First-principles data

When MgWO4 (P2/c) is measured, the band gap is 4.06 eV (wolframite, monoclinic). HSE06 with spin-orbit coupling gives huanzalaite (magnesium tungsten oxide) (single point on the r2SCAN geometry) a calculated least direct gap of 4.93 eV.
HSE06 predicts that Al5B3C6 (Cm) has a calculated least direct gap of 2.57 eV.
Measurements on BaCu2GeS4 (P3121) find a band gap of 2.47 eV (powder). HSE06 predicts that BaCu2GeS4 (P3121, no. 152) (single point on the r2SCAN geometry) has a calculated least direct gap of 2.39 eV.
r2SCAN+U gives Fe3P6O20 (C2221, no. 20) a calculated least direct gap of 0.31 eV.
HSE06 gives Cu2FeScO4 (P-3m1, no. 164) a calculated least direct gap of 2.03 eV.
r2SCAN+U predicts that Ra2NiTe3O12 (R-3m, no. 166) has a calculated least direct gap of 1.90 eV and a calculated band gap with spin-orbit coupling of 1.90 eV.
HSE06 predicts that nitryl fluoride (C2/c, no. 15) has a calculated least direct gap of 6.86 eV.
HSE06 gives type-II clathrate germanium (Fd-3m, no. 227) a calculated least direct gap of 1.42 eV and a calculated band gap with spin-orbit coupling of 1.42 eV.